Calculated properties

HSE06 hybrid DFT predicts that half-Heusler TiPtGe in F-43m has a calculated lowest direct bandgap of 2.55 eV, a calculated energy gap including spin-orbit interaction of 1.52 eV and a calculated smallest direct gap including spin–orbit coupling (SOC) of 2.44 eV.
HSE06 hybrid DFT gives K2B12F12·2H2O in #14 a calculated lowest direct bandgap of 4.02 eV and a calculated energy gap including spin-orbit interaction of 4.00 eV.
HSE06 hybrid DFT predicts that Na2Cd(PO4)F in #62 has a calculated lowest direct bandgap of 5.29 eV and a calculated energy gap including spin-orbit interaction of 4.96 eV.
HSE06 hybrid DFT predicts that Sr4BeSi3B2O14 in P1 has a calculated lowest direct bandgap of 6.74 eV.
HSE06 hybrid DFT gives strontium dithionate in #166 a calculated lowest direct bandgap of 6.52 eV.
HSE06 hybrid DFT predicts that KCe2Cl6 in #15 has a calculated lowest direct bandgap of 1.26 eV.
HSE06 hybrid DFT predicts that LiTl2AlCl6 in #225 has a calculated lowest direct bandgap of 5.24 eV, a calculated energy gap including spin-orbit interaction of 4.95 eV and a calculated smallest direct gap including spin–orbit coupling (SOC) of 4.95 eV.
HSE06 hybrid DFT gives Ac2ScInO6 in P21/c a calculated lowest direct bandgap of 5.82 eV, a calculated energy gap including spin-orbit interaction of 5.45 eV and a calculated smallest direct gap including spin–orbit coupling (SOC) of 5.74 eV.
Experiment gives Zn2Mo3O8 (P63mc) a smallest direct gap of 1.9 eV (single crystal, photoelectrochemical photocurrent spectrum). HSE06 hybrid DFT predicts that Zn2Mo3O8 in #186 (ISPIN = 1) has a calculated lowest direct bandgap of 2.99 eV and a D_calc of 6.38 g/cc.
GW (G0W0 from r2SCAN) gives Al3BC in #194 a calculated lowest direct bandgap of 2.37 eV, a renormalisation factor Z at the valence-band maximum of 0.78 and a quasiparticle renormalization factor Z at the CBM of 0.80.
HSE06 hybrid DFT gives CH10BN3 in I41/amd a calculated lowest direct bandgap of 6.85 eV and a calculated energy gap including spin-orbit interaction of 6.81 eV.
HSE06 hybrid DFT gives Cs2MnGaO4(OH)4 in I-4 a calculated lowest direct bandgap of 2.52 eV and a calculated energy gap including spin-orbit interaction of 2.49 eV.
HSE06 hybrid DFT predicts that Cs2LaPuS4 in #10 has a calculated lowest direct bandgap of 2.12 eV.
HSE06 hybrid DFT predicts that MnGeBr4 in #12 has a calculated lowest direct bandgap of 3.54 eV.
In experiments on CdCr2Se4 (Fd-3m), the optical gap is 1.32 eV (spinel, 298 K, optical absorption edge). HSE06 hybrid DFT predicts that spinel cadmium selenochromite in #227 has a calculated lowest direct bandgap of 1.65 eV.
HSE06 hybrid DFT predicts that Na4HgBr4 in #87 has a calculated lowest direct bandgap of 5.03 eV, a calculated energy gap including spin-orbit interaction of 4.81 eV and a calculated smallest direct gap including spin–orbit coupling (SOC) of 4.88 eV.
HSE06 hybrid DFT predicts that CoV3(PO4)4 in P1 has a calculated lowest direct bandgap of 1.73 eV.
HSE06 hybrid DFT predicts that PbS3 in #11 has a calculated lowest direct bandgap of 0.69 eV.
HSE06 hybrid DFT predicts that CdZn2S3 in #9 has a calculated lowest direct bandgap of 2.87 eV and a calculated energy gap including spin-orbit interaction of 2.85 eV.
HSE06 hybrid DFT predicts that PSe3Cl in #4 has a calculated lowest direct bandgap of 2.65 eV and a calculated energy gap including spin-orbit interaction of 2.54 eV.
HSE06 hybrid DFT gives Na2CaHfO4 in #10 a calculated lowest direct bandgap of 5.34 eV, a calculated energy gap including spin-orbit interaction of 5.34 eV and a calculated smallest direct gap including spin–orbit coupling (SOC) of 5.34 eV.
HSE06 hybrid DFT gives Na3LaP2 in #164 a calculated lowest direct bandgap of 2.18 eV and a calculated energy gap including spin-orbit interaction of 1.61 eV.
HSE06 hybrid DFT gives Sc2Ge2NF13 in #2 a calculated lowest direct bandgap of 3.25 eV and a calculated energy gap including spin-orbit interaction of 3.25 eV.
HSE06 hybrid DFT predicts that K3H2I3 in C2/m has a calculated lowest direct bandgap of 5.33 eV, a calculated energy gap including spin-orbit interaction of 4.98 eV and a calculated smallest direct gap including spin–orbit coupling (SOC) of 5.00 eV.
HSE06 hybrid DFT gives Ag2OF3 in #2 a calculated lowest direct bandgap of 1.84 eV.
HSEsol gives Cs2CaSe2 in #72 a calculated lowest direct bandgap of 3.48 eV, a D_calc of 3.79 g/cc and an energy above the lowest-energy combination of other phases of 54 meV atom⁻¹.
HSE06 hybrid DFT predicts that EuIF in P4/nmm has a calculated lowest direct bandgap of 3.38 eV and a calculated energy gap including spin-orbit interaction of 3.08 eV.
In experiments on Hg3Te2Cl2 (I213), the smallest direct gap is 2.82 eV (295 K, absorption edge) and the band gap is 2.6 eV. HSE06 hybrid DFT predicts that Hg3Te2Cl2 in #199 has a calculated lowest direct bandgap of 2.86 eV, a calculated energy gap including spin-orbit interaction of 2.72 eV and a calculated smallest direct gap including spin–orbit coupling (SOC) of 2.72 eV.
HSE06 hybrid DFT predicts that MgNb2O4 in P63/mmc has a calculated lowest direct bandgap of 2.44 eV.
HSE06 hybrid DFT predicts that AlCrO3 in #161 has a calculated lowest direct bandgap of 4.79 eV, a D_calc of 4.65 g/cc and an energy above the lowest-energy combination of other phases of 18 meV atom⁻¹.
r2SCAN+rVV10 predicts that TlSnIF2 in #11 has a calculated lowest direct bandgap of 2.79 eV and a calculated energy gap including spin-orbit interaction of 2.34 eV.
HSE06 hybrid DFT predicts that scandium orthotantalate in #30 has a calculated lowest direct bandgap of 5.27 eV, a calculated energy gap including spin-orbit interaction of 5.26 eV and a calculated smallest direct gap including spin–orbit coupling (SOC) of 5.26 eV.